Q: What does hybrid DFT (HSE06) give for CHKN2 (P212121)?
A: The calculated least direct gap is 5.34 eV and the calculated band gap with spin-orbit coupling is 5.34 eV.

Task: estimate the hybrid DFT (HSE06) result for Ce2NpN2Se2 (C2/m).
Answer: calculated least direct gap 1.04 eV

Task: estimate the r²SCAN+rVV10 result for ReF7 (P-1).
Answer: calculated least direct gap 2.96 eV and calculated band gap with spin-orbit coupling 2.88 eV

Q: What does hybrid DFT (HSE06) give for SrZnPH (P4/nmm)?
A: The calculated least direct gap is 1.61 eV and the calculated band gap with spin-orbit coupling is 1.60 eV.

Q: What does hybrid DFT (HSE06) give for Ag2MnSnTe4 (I-42m)?
A: The calculated least direct gap is 0.77 eV.

Q: What does hybrid DFT (HSE06) give for KNO3 phase IV (Pnma)?
A: The calculated least direct gap is 5.40 eV and the calculated band gap with spin-orbit coupling is 5.40 eV.

Task: estimate the r²SCAN+U result for Na4Mn2O5 (Fddd).
Answer: calculated least direct gap 2.22 eV

Task: estimate the hybrid DFT (HSE06) result for CsRbTiF6 (P312).
Answer: calculated least direct gap 7.23 eV and calculated band gap with spin-orbit coupling 7.22 eV

Task: estimate the hybrid DFT (HSE06) result for stannite-type Ag2ZnGeS4.
Answer: calculated least direct gap 1.72 eV
When it is measured, the band gap is 2.5 eV (tetragonal).

Q: What does r²SCAN+U+rVV10 give for CrNbO5 (P21/m)?
A: The calculated least direct gap is 1.99 eV.

Task: estimate the hybrid DFT (HSE06) result for Tl2Ba2O3 (R-3m).
Answer: calculated least direct gap 2.92 eV

Q: What does hybrid DFT (HSE06) give for TlCoTiS3 (P21/m)?
A: The calculated least direct gap is 1.16 eV and the calculated band gap with spin-orbit coupling is 1.03 eV.

Task: estimate the hybrid DFT (HSE06) result for Mg3FeO4 (P-1).
Answer: calculated least direct gap 3.61 eV

Task: estimate the hybrid DFT (HSE06) result for Ba3Co2O9 (R-3c).
Answer: calculated least direct gap 1.83 eV and calculated band gap with spin-orbit coupling 1.83 eV

Task: estimate the hybrid DFT (HSE06) result for La2NiTiS5 (Cmc21).
Answer: calculated least direct gap 1.12 eV

Q: What does hybrid DFT (HSE06) give for SrRu3O9 (P21/m)?
A: The calculated least direct gap is 0.38 eV.

Task: estimate the GW (G0W0 from HSE06) result for AuSnAs (C2).
Answer: calculated least direct gap 0.82 eV, quasiparticle weight at valence top 0.79 and quasiparticle weight at conduction bottom 0.79

Q: What does hybrid DFT (HSE06) give for Sr2FeTaO6 (P21/c)?
A: The calculated least direct gap is 3.68 eV.
Measurements on Sr2FeTaO6 (alloy, Pnma) find a band gap of 2.08 eV (nanostructure, diffuse reflectance).

Task: estimate the r²SCAN+rVV10 result for C20H20N4 (P-1).
Answer: calculated least direct gap 2.80 eV

Task: estimate the r²SCAN+rVV10 result for Sr2BiInS5 (Cmc21).
Answer: calculated least direct gap 2.23 eV and calculated band gap with spin-orbit coupling 1.66 eV

Task: estimate the HSE06+D3 result for Be4PoTe3 (I-42m).
Answer: calculated least direct gap 2.37 eV, calculated band gap with spin-orbit coupling 1.69 eV and density 5.98 g/cm³

Q: What does hybrid DFT (HSE06) give for BaO (P63/mmc)?
A: The calculated least direct gap is 3.75 eV.
Measurements on BaO (NaCl type, Fm-3m) find a smallest direct gap of 3.98 eV (single crystal, 2 K, direct gap at X point).

Q: What does r²SCAN+rVV10 give for RbMg4Bi2As (P4/mmm)?
A: The calculated least direct gap is 0.95 eV and the calculated band gap with spin-orbit coupling is 0.49 eV.

Task: estimate the hybrid DFT (HSE06) result for AgF2 (Pbcn).
Answer: calculated least direct gap 2.61 eV
When AgF2 (alpha-AgF2, Pbca) is measured, the band gap is 2.2 eV (ceramic, spectroscopic ellipsometry).